BLYP predicts that BaPtHgGa2 in I-4m2 has an average volume per atom of 25.7 Å^3/atom.
r2SCAN meta-GGA predicts that GaNbO4 in F-43m has an average volume per atom of 25.0 Å^3/atom. In the lab, GaNbO4 (C2) shows a volume of 12.59 Å³/atom (diffraction).
r2SCAN meta-GGA predicts that Mn4Fe5 in P-3m1 has an average volume per atom of 12.3 Å^3/atom.
DFT (PBEsol) predicts that In2GeTe4 in I-4m2, #119 has an average volume per atom of 29.3 Å^3/atom.
r2SCAN meta-GGA gives SnCuCe3S7 in P63, #173 an average volume per atom of 23.1 Å^3/atom.
r2SCAN meta-GGA predicts that Pt6Ni5Mo in Immm, #71 has an average volume per atom of 13.4 Å^3/atom.
PET-OMat-S (machine-learned potential) gives Zn3Pt2Sr in Cmcm, #63 an average volume per atom of 19.5 Å^3/atom.
HSEsol predicts that HfLi2As2 in P-3m1, #164 has an average volume per atom of 17.9 Å^3/atom.
r2SCAN meta-GGA gives Ni2ScLi3 in P3, #143 an average volume per atom of 15.6 Å^3/atom.
Stillinger-Weber (force field) predicts that ordered Zn0.75Hg0.25S0.25Se0.75 in Pm, #6 has an average volume per atom of 23.3 Å^3/atom.
r2SCAN+rVV10 predicts that GeSb3Te6 in P21/m, #11 has an average volume per atom of 32.8 Å^3/atom.
DFT (PBEsol) predicts that AuAgCo2In2 in P3m1 has an average volume per atom of 15.6 Å^3/atom.
r2SCAN+rVV10 predicts that coloradoite (mercuric telluride) has an average volume per atom of 35.0 Å^3/atom. Experiment gives it a volume of 34.01 Å³/atom (diffraction).
r2SCAN meta-GGA gives Rh4RuV in Cmmm, #65 an average volume per atom of 13.5 Å^3/atom.
DFT (PBEsol) gives ordered Hf0.5Zr0.5O2 in I-4m2, #119 (at 2.5 GPa) an average volume per atom of 13.8 Å^3/atom.
PET-OMat-S (machine-learned potential) gives InNiMg5 in P4/mmm, #123 (-1.5% biaxial strain in the (001) plane) an average volume per atom of 20.5 Å^3/atom.
HSE06 hybrid DFT gives NiVSi in P-62m, #189 (remark: not the ground state) an average volume per atom of 12.2 Å^3/atom.
r2SCAN+rVV10 predicts that HfK2Br4Cl2 in C2/m, #12 has an average volume per atom of 30.1 Å^3/atom.
r2SCAN meta-GGA gives beta-thorium disilicide an average volume per atom of 20.4 Å^3/atom. As measured, ThSi2 (P6/mmm) has a volume of 19.35 Å³/atom (diffraction).
r2SCAN meta-GGA gives UPSe in P4/nmm, #129 an average volume per atom of 21.8 Å^3/atom. Experimentally, UPSe (P4/nmm) has a volume of 21.30 Å³/atom (diffraction).
r2SCAN+D3(BJ) predicts that HfSi2S6 in P-31m, #162 has an average volume per atom of 19.9 Å^3/atom.
r2SCAN+U, at 300 K with vibrations gives cobalt(II) carbonate in R-3c, #167 an average volume per atom of 9.5 Å^3/atom. Experimentally, it has a volume of 9.39 Å³/atom (diffraction).
r2SCAN meta-GGA predicts that La2Y68Th3Mo11O144 in P1 has an average volume per atom of 13.7 Å^3/atom.
r2SCAN meta-GGA gives Ga2RuCoY2 in Pmc21, #26 an average volume per atom of 18.6 Å^3/atom.
r2SCAN+rVV10 predicts that Bi3SBr7 in P3m1, #156 has an average volume per atom of 33.3 Å^3/atom.
r2SCAN meta-GGA gives Ag2ZnSnS4 in I-42m an average volume per atom of 22.9 Å^3/atom.
HSE06 hybrid DFT predicts that h-BN-type zinc(II) oxide has an average volume per atom of 11.5 Å^3/atom. In experiments on ZnO (P63mc), the volume is 11.90 Å³/atom (298 K, diffraction).
r2SCAN meta-GGA gives Pt5Fe4 in I4/mmm, #139 an average volume per atom of 14.2 Å^3/atom.
r2SCAN+rVV10 predicts that NaBa2Ta3O9 in P-3m1 has an average volume per atom of 13.2 Å^3/atom.
r2SCAN meta-GGA gives Au6Ag6Ca in Immm, #71 an average volume per atom of 19.1 Å^3/atom.
r2SCAN meta-GGA gives Pd7Cu4In in P-1 an average volume per atom of 14.3 Å^3/atom.
r2SCAN meta-GGA predicts that Au3YO6 in P-1, #2 has an average volume per atom of 13.7 Å^3/atom.